First-principles data

1. monoclinic iridium(III) iodide [#12]: r2SCAN+rVV10 mean distance from the Ir site to its 6 nearest neighbours 2.671 Å
2. BaPtSi2 [Pmmn]: r2SCAN elastic constant (C44) 43.2 GPa, elastic constant (C55) 9.8 GPa, elastic constant (C66) 55.4 GPa
3. Cu$_2$UO$_2$(PO$_4$)$_2$ [#12]: r2SCAN+U mean Bader charge (Cu) 1.34 e, mean Bader charge (U) 3.15 e, mean Bader charge (P) 3.89 e, mean Bader charge (O) -1.36 e
4. Co$_5$Ni$_2$Si$_2$Ge$_2$ [#156]: PET-OMat-S (machine-learned potential) shear modulus (Hill average) 52.74 GPa, Young's modulus (Hill average) 143.7 GPa, elastic constant C11 289.9 GPa, elastic constant C12 195.3 GPa, elastic constant C13 84.03 GPa, elastic constant C33 277.2 GPa
5. Y2Pd6B [P4/mmm], neutral Pd vacancy (14-fold site), 36-atom cell: optB88-vdW density of states within about 0.4 eV of the Fermi level 0.289 states/eV per atom
6. Fm-3m Al(110) on P-1 Te3SeO8(001): r2SCAN+rVV10 shortest distance across 1.78 Å, interface dipole 0.69 eV
7. LaY2P3 [Immm]: r2SCAN wavelength (dip in reflectance) 520 nm, reflectance (dip in reflectance) 32 %
8. Sr$_2$PdPt$_3$Al$_4$ [#115]: PBEsol with spin–orbit coupling superconducting gap 0.034 meV, London penetration depth 57 nm, coherence length 2200 nm, Sommerfeld coefficient with phonon enhancement 17 mJ/(K² mol of formula units), states of both spins at Fermi level 0.50 per eV per atom, plasma energy 4.1 eV
9. PdZrF6 [R-3], at 3 GPa: PBEsol reflectance at 589 nm 4.746 %, refractive index at 589 nm 1.557, extinction coefficient at 589 nm 0.009, refractive index at 193 nm 1.544, extinction coefficient at 193 nm 0.171
10. Ru$_3$Al$_2$Ge$_4$ [#63]: PBEsol+DMFT at 600 K with a fixed double counting magnetic ions' share of the states at the poorer edge of the gap by DMFT, taken as 0 if there is no gap or a wide band sets it 0.00 %
11. Na$_2$S$_2$O$_7$ (001) [#2], O termination above 2 O, from the bulk band edges: HSE06 surface electron affinity 1.45 eV
12. WSi$_2$(110)–1L WSe$_2$ interface: r2SCAN+rVV10 unrelaxed work of separation 0.652 J/m², spacing 2.92 Å, work function of the contact 4.32 eV, change of vacuum level on adding the sheet -0.194 eV
13. ScIn$_2$Sn [#123]: r2SCAN electrons per atom (filled shells, Sc 3d) 2.0, band centre from the Fermi level (filled shells, Sc 3d) -1.96 eV, electrons per atom (filled shells, In 5s) 1.2, band centre from the Fermi level (filled shells, In 5s) -5.60 eV, electrons per atom (filled shells, In 5p) 2.1, band centre from the Fermi level (filled shells, In 5p) -3.76 eV
14. Ni3PtCu3 [P63/m]: r2SCAN volume 11.7 Å³/atom
15. GdAs [Fm-3m]: HSE06 volume 25.5 Å³/atom; vs experimental value: volume 25.08 Å³/atom (diffraction)
16. ZrTiSe4 [P2/m], Al substituting for Zr, 1 in 4: HSE06+D3(BJ) density of states within about 0.4 eV of the Fermi level 0.179 states/eV per atom
17. AsPO$_2$F$_2$ [#1]: HSE06+D3(BJ) theoretical band gap 4.94 eV
18. Ba$_6$Te$_5$S [#12]: r2SCAN+rVV10 shifted to the HSE06 gap refractive index at long wavelengths 2.30, electronic permittivity 5.30, refractive index at 589 nm 2.50, birefringence at long wavelengths 0.002, birefringence at 589 nm 0.004, onset of direct absorption at 1 per μm 2.69 eV
19. KNa$_3$WO$_5$ [#12]: r2SCAN mean Bader charge (K) 0.85 e, mean Bader charge (Na) 0.87 e, mean Bader charge (W) 2.99 e, mean Bader charge (O) -1.29 e
20. ordered BaHf$_{0.5}$Zr$_{0.5}$P$_2$ [#10]: HSE06 lowest optical phonon at the zone centre (negative if imaginary) 68.72 cm⁻¹
21. Ag3MnBr2F6 [C2/m]: r2SCAN+U states at the Fermi level per eV per atom of its element (Ag 4d) 0.79, states at the Fermi level per eV per atom of its element (Mn 3d) 0.10, states at the Fermi level per eV per atom of its element (Br 4p) 1.14, states at the Fermi level per eV per atom of its element (F 2p) 0.073
22. UMo2O8 [Pban]: r2SCAN+U electron mass (along a) 1.6 m_e, electron mass (along c) 17 m_e
23. CaPbTi$_2$O$_6$ [#38], neutral V$_{Ti}$, 30-atom cell, from the pure elements: SCAN+rVV10 (remark: doubtful: it includes the strain energy of another functional's geometry) defect formation energy 14.46 eV
24. Ba$_2$Co$_2$F$_{11}$ [#145]: r2SCAN+U energy above hull 137 meV/atom, density 4.32 g/cm³
25. CrHfNbO$_6$ [#102], at 600 K: r2SCAN+U lattice thermal conductivity (a) 3.8 W/(m K), lattice thermal conductivity (b) 3.8 W/(m K), lattice thermal conductivity (c) 4.7 W/(m K)
26. Ta3Rh [Pm-3n]: PBEsol+DMFT largest lasting moment of a d shell in the paramagnet 0.000 μB, largest instantaneous moment of a d shell 1.295 μB, mass enhancement of the quasiparticles 1.024
27. NiCo$_2$RhO$_6$ [#146]: r2SCAN+U nearest neighbours (Co–O) 1.91 Å, nearest neighbours (Rh–O) 1.97 Å, nearest neighbours (Ni–O) 1.98 Å
28. MnSb$_2$O$_4$ [#135]: r2SCAN+U net moment 0.00 μB/atom
29. Ba$_{10}$Bi$_4$O$_3$ [#139]: r2SCAN+rVV10 rms displacement at 298 K (Ba, c) 0.128 Å, rms displacement at 298 K (Ba, perpendicular to c) 0.122 Å, rms displacement at 298 K (Bi, c) 0.107 Å, rms displacement at 298 K (Bi, perpendicular to c) 0.115 Å, rms displacement at 298 K (O, c) 0.147 Å, rms displacement at 298 K (O, perpendicular to c) 0.107 Å
30. AlSiAsSe [#156], at 300 K: r2SCAN+rVV10 lattice thermal conductivity 29 W/(m K), isotopically pure lattice thermal conductivity 32 W/(m K), lattice thermal conductivity in 100 nm grains 13 W/(m K), lattice thermal diffusivity 19 mm²/s, isochoric heat capacity 1.51 MJ/(m³ K), heat capacity weighted anharmonic linewidth percent of frequency 0.44
31. ZnGeAsP [Cc]: r2SCAN with spin–orbit coupling undoped conductivity over relaxation time (best conducting, 600 K) 0.00011 ×10¹⁸ per Ω m s, undoped conductivity over relaxation time (best conducting, 900 K) 0.0096 ×10¹⁸ per Ω m s, undoped conductivity over relaxation time (second, 600 K) 0.00010 ×10¹⁸ per Ω m s, undoped conductivity over relaxation time (second, 900 K) 0.0091 ×10¹⁸ per Ω m s, undoped conductivity over relaxation time (third, 600 K) 9.1e-05 ×10¹⁸ per Ω m s, undoped conductivity over relaxation time (third, 900 K) 0.0089 ×10¹⁸ per Ω m s
32. monoclinic HfO2 [P21/c], Mg on Hf's site next to Sn on Hf's site: PBE0 transition level above valence band (0/-2) 1.82 eV, transition level above valence band (-2/-4) 5.18 eV